{"compound": "C₁₀H₁₄B₂CdCl₄N₂O₄", "space_group": "#2", "system": "free holes", "method": "r2SCAN with spin–orbit coupling", "(PF/τ)_max (300 K) [×10¹⁰ W/(m K² s)]": 14, "(PF/τ)_max (600 K) [×10¹⁰ W/(m K² s)]": 20, "(PF/τ)_max (900 K) [×10¹⁰ W/(m K² s)]": 20}
{"compound": "BaTi₂O₅ (10-1) covered by GeSe (100)", "method": "r2SCAN+rVV10", "W_sep [J m⁻²]": 0.860, "shortest nearest-neighbor distance across the interface [Å]": 1.88, "interfacial dipole energy [eV]": 1.33}
{"compound": "LaCu2SnN", "space_group": "Cmcm", "method": "DFT-r2SCAN", "plasma energy [eV]": 4.21, "RMS Fermi velocity [×10⁵ m/s]": 6.81, "product of resistivity and mean free path [×10⁻¹⁶ Ω m²]": 20.4, "lowest Drude plasma frequency [eV]": 2.39, "Drude plasma energy (maximum over directions) [eV]": 5.06, "best-axis ρλ [×10⁻¹⁶ Ω m²]": 14.9}
{"compound": "Cs₂MgGeS₄", "space_group": "#121", "method": "B1WC", "computed E_gap [eV]": 3.96}
{"compound": "Ti₅Ru₄Al", "space_group": "#123", "method": "r2SCAN+SOC", "N(E) within ~0.2 eV of EF [states/eV per atom]": 0.484}
{"compound": "K₅H₄F", "space_group": "#12", "method": "DFT-PBEsol", "remark": "doubtful", "me* [m₀]": 0.66}
{"compound": "ordered NiIn₀.₅Al₀.₅", "space_group": "#123", "method": "DFT-r2SCAN", "electric field gradient Vzz at Ni [×10²¹ V/m²]": -0.66, "electric field gradient asymmetry η at the nickel nucleus": 0.00, "magnitude of CQ(Ni) [MHz]": 2.60, "highest ν_NQR(Ni) [MHz]": 1.30, "electric field gradient Vzz at In [×10²¹ V/m²]": -4.57, "electric field gradient asymmetry η at the indium nucleus": 0.00}
{"compound": "(110) ordered CuAlTe₁.₅S₀.₅ surface", "space_group": "#5", "system": "top layer S, then Al, from the bulk band edges", "method": "r2SCAN+rVV10", "valence band maximum below the vacuum level [eV]": 5.14}
{"compound": "hexagonal tungsten bronze iron(III) fluoride", "measured": "FeF3 (R-3c): bulk modulus 12 GPa (powder, high-pressure energy-dispersive X-ray diffraction)", "method": "DFT-r2SCAN", "bulk modulus [GPa]": 28}
{"compound": "InAs (100)/ZnTe (100) interface, lattice match 2", "method": "r2SCAN+rVV10", "remark": "this method missed its lab check", "conduction-band edge of the film above that of the substrate [eV]": -1.80}
{"compound": "Cu₂SnPS₄F", "space_group": "#4", "method": "r2SCAN+rVV10", "ρ_calc [g/cm^3]": 4.18, "energy relative to competing phases [meV atom⁻¹]": 37, "cohesive energy [eV atom⁻¹]": 3.87}
{"compound": "LiAlB₄C₄", "space_group": "#64", "method": "DFT-r2SCAN", "formation enthalpy [eV atom⁻¹]": -0.18}
{"compound": "Hf₃TaMn₄", "space_group": "#123", "system": "substitutional Bi impurity at the Ta site (Bi_Ta), 1-in-4 replacement", "method": "PBEsol+DMFT", "largest long-lived d-shell local moment in the paramagnetic state [μ_B]": 0.623, "max. instantaneous d moment [μ_B]": 1.994}
{"compound": "(01-18) Rb₂SrCr₂O₈ surface", "space_group": "#166", "system": "top layer 2 O, then RbO", "method": "DFT-r2SCAN", "energy of the lowest unoccupied surface state below the CBM [eV]": 0.19, "mean in-plane tensile surface stress [N/m]": 0.1}
{"compound": "Ni (111) on a MgTiO₃ (10−14) substrate", "method": "r2SCAN+rVV10", "remark": "this method failed a lab check: a work of adhesion's change between two substrates", "W_sep [J m⁻²]": 1.24, "interfacial work of adhesion (bounded above by 2γ of the metal) [J m⁻²]": 1.24, "contact angle θ [deg]": 120}
{"compound": "BaCaAs₂O₇", "space_group": "#2", "system": "electron carriers", "method": "HSE06 with spin–orbit coupling", "Seebeck coefficient S at T = 300 K and doping concentration 1e+18 cm⁻³ [μV/K]": -399, "Seebeck coefficient S at T = 300 K and doping concentration 1e+19 cm⁻³ [μV/K]": -209, "Seebeck coefficient S at T = 300 K and doping concentration 1e+20 cm⁻³ [μV/K]": -66}
{"compound": "Li₂PtO₃ (lithium platinate)", "space_group": "#12", "system": "electron carriers", "method": "HSE06 with spin–orbit coupling", "Seebeck coefficient S at T = 900 K and doping concentration 1e+18 cm⁻³ [μV/K]": -771, "Seebeck coefficient S at T = 900 K and doping concentration 1e+19 cm⁻³ [μV/K]": -572, "Seebeck coefficient S at T = 900 K and doping concentration 1e+20 cm⁻³ [μV/K]": -376, "Seebeck coefficient S at T = 900 K and doping concentration 1e+21 cm⁻³ [μV/K]": -194}
{"compound": "Eu₃Mn₂CmO₈", "space_group": "#38", "method": "r2SCAN+U", "spin polarization of the current [%]": -88}
{"compound": "Mg₂Ir₅AlB₂", "space_group": "#127", "method": "DFT-r2SCAN", "DOS at the Fermi level [per eV per atom]": 0.25}
{"compound": "Bi₄V₂O₁₁", "space_group": "#2", "system": "Bi vacancy defect (Va_Bi), Wyckoff 2i, x = 0.25, y = 0.47, z = 0.66, growth conditions giving the defect its lowest formation energy", "method": "r2SCAN with HSE06 band edges", "charge-state +1 formation energy (EF at the VB maximum) [eV]": 2.46, "charge-state -3 formation energy (EF at the VB maximum) [eV]": 7.40}
{"compound": "NbMo₅", "space_group": "#65", "method": "DFT-r2SCAN", "cell volume per atom [Å3/atom]": 16.0}
{"compound": "AgMg2GaS4", "space_group": "I-42m", "system": "Ag on Mg's site", "method": "DFT-HSE06", "trap level Et − Ev (+1/0) [eV]": 0.14, "trap depth Ec − Et (+1/0) [eV]": 3.13, "trap level Et − Ev (0/-1) [eV]": 0.82, "trap depth Ec − Et (0/-1) [eV]": 2.45}
{"compound": "HgCd3S4", "space_group": "Pmn21", "system": "at 300 K", "method": "r2SCAN+rVV10", "median mean free path of heat carriers [nm]": 15, "thermal-conductivity-weighted median phonon group velocity [km/s]": 1.4, "median lifetime of heat-carrying phonons [ps]": 11}
{"compound": "NbPdGa₂", "space_group": "#123", "method": "DFT-r2SCAN", "plasma energy [eV]": 5.12, "RMS Fermi velocity [×10⁵ m/s]": 6.04, "product of resistivity and mean free path [×10⁻¹⁶ Ω m²]": 12.4, "lowest Drude plasma frequency [eV]": 5.08, "Drude plasma energy (maximum over directions) [eV]": 5.14, "best-axis ρλ [×10⁻¹⁶ Ω m²]": 12.3}
{"compound": "Nb₉PdAs₇", "space_group": "#174", "method": "DFT-r2SCAN", "average volume of niobium atoms by Bader partitioning [Å³]": 15.2, "average volume of palladium atoms by Bader partitioning [Å³]": 16.8, "average volume of arsenic atoms by Bader partitioning [Å³]": 19.2}
{"compound": "defect chalcopyrite cadmium gallium telluride", "system": "temperature: 300", "method": "DFT-r2SCAN", "phonon thermal conductivity κph in the direction where it is highest, from the Boltzmann equation with r2SCAN at 300 K [W/m-K]": 3.96, "r2SCAN-BTE orientationally averaged lattice thermal conductivity at 300 K in the isotopically pure limit [W/m-K]": 3.61, "four-phonon (4ph) share of scattering among the phonons responsible for heat transport at 300 K from the Peierls–Boltzmann equation in r2SCAN [%]": 9.9, "cutoff MFP giving half of the total lattice thermal conductivity at 300 K by the BTE with the r2SCAN meta-GGA [nm]": 89.4, "lattice thermal conductivity along the a axis at 300 K from the Boltzmann transport equation with r2SCAN [W/m-K]": 3.36, "r2SCAN lattice thermal conductivity κL in the b direction at 300 K from the phonon Boltzmann equation [W/m-K]": 3.36}
{"compound": "Cu2HgSnTeS3", "space_group": "Cm", "system": "interstitial Cd", "method": "the study of a defect (r2SCAN, against HSE06's band edges)", "ΔHf of the defect at EF = E_VBM + Eg/2 in its most favorable growth limit [eV]": 1.40, "energy to form the interstitial from its elemental reservoir at a mid-gap Fermi level [eV]": 0.61}
{"compound": "C₂₄H₂₆N₄S₂", "space_group": "#2", "method": "r2SCAN+rVV10", "electric field gradient Vzz at S [×10²¹ V/m²]": 15.6, "electric field gradient asymmetry η at the sulfur nucleus": 0.53, "magnitude of CQ(S) [MHz]": 26.2, "highest ν_NQR(S) [MHz]": 13.7}
{"compound": "Sc₄GeSbTe₂", "space_group": "#10", "method": "DFT-r2SCAN", "average volume of scandium atoms by Bader partitioning [Å³]": 12.2, "average volume of germanium atoms by Bader partitioning [Å³]": 33.2, "average volume of antimony atoms by Bader partitioning [Å³]": 37.4, "average volume of tellurium atoms by Bader partitioning [Å³]": 38.3}
{"compound": "MgMoTeO₆ (magnesium telluromolybdate)", "space_group": "#18", "system": "self-localized electron", "method": "r2SCAN+rVV10", "E_trap [eV]": 0.62, "level position below the CBM [eV]": 1.65, "lattice distortion energy [eV]": 1.03, "migration barrier [eV]": 0.32}
{"compound": "In₂Se₃ (indium(III) selenide)", "space_group": "#164", "measured": "In2Se3 (phase not stated): electron mass 0.24 m_e", "method": "r2SCAN+rVV10", "me* [m₀]": 0.25}
{"compound": "CuNbS₃", "space_group": "#62", "method": "DFT-r2SCAN", "C44 [GPa]": 20.4, "C55 [GPa]": 33.5, "C66 [GPa]": 22.4}